Formula & Space group & Case & Functional & Volume per atom [Å3/atom] & experimental value \\
\hline
InB & Immm & - & r²SCAN & 17.4 & - \\
TaNb & Cmmm & - & r²SCAN & 18.5 & - \\
Hg$_3$Zn$_5$S$_5$Se$_3$ & P3m1 & -1.2% biaxial strain in the (0001) plane & Stillinger-Weber (force field) & 22.4 & - \\
La$_5$As$_4$P & Immm & - & r2SCAN+rVV10 & 29.1 & - \\
Sr$_3$Tm$_2$Si$_5$ & P2$_1$/m & - & r²SCAN & 25.3 & - \\
Hf$_2$In$_2$C & R$\bar{3}$m & - & r²SCAN & 19.4 & - \\
Ga5AlN2P4 & P3m1 & - & PET-OMat-S+D3(BJ) (machine-learned potential) & 17.2 & - \\
CaSn$_2$ & P2$_1$/m & - & HSE06 & 27.7 & - \\
Y3TiAl2O9 & P-3m1 & - & MACE-MPA-0 (machine-learned potential) & 10.8 & - \\
RbNaPo & P4/nmm & - & vdW-DF-cx & 39.8 & - \\
ZnAl$_2$Se$_4$ & P$\bar{4}$2m & +0.75% uniaxial strain along [110] & SevenNet-l3i5 (machine-learned potential) & 24.7 & unstrained ZnAl2Se4 (I-4): volume = 23.58 Å³/atom (diffraction) \\
ZrFe$_2$BC & Cmcm & - & r²SCAN & 11.0 & - \\
In2Ga4NP4As & P1 & - & r²SCAN & 20.5 & - \\
Sc$_4$V$_2$In$_3$N$_3$ & C2/c & - & r²SCAN & 15.8 & - \\
Ca3Fe2Ni4 & C2/m & - & r²SCAN & 18.1 & - \\
NbRuGe & P-6m2 & - & SCAN & 15.2 & - \\
ScRhAl & Imma & - & r²SCAN & 16.5 & - \\
Cs$_4$Rb$_2$AuO & Cm & - & r²SCAN & 65.8 & - \\
NaSrVO$_4$ & P2$_1$/c & - & r²SCAN & 14.3 & - \\
ZnCdHg$_3$S$_2$Te$_3$ & Pm & -0.5% biaxial strain in the (001) plane & SOGGA & 28.7 & - \\
In2SiGeO7 & C2/m & random alloy & r²SCAN & 12.5 & - \\
Sr$_2$MgNbO$_6$ & C2/m & - & r²SCAN & 12.8 & - \\
La$_{12}$Ni$_5$Zn & Immm & - & r²SCAN & 28.4 & - \\
CuSeO$_3$ & P$\bar{1}$ & - & r2SCAN+rVV10 & 13.0 & CuSeO3 (P21/c): volume = 13.36 Å³/atom (diffraction) \\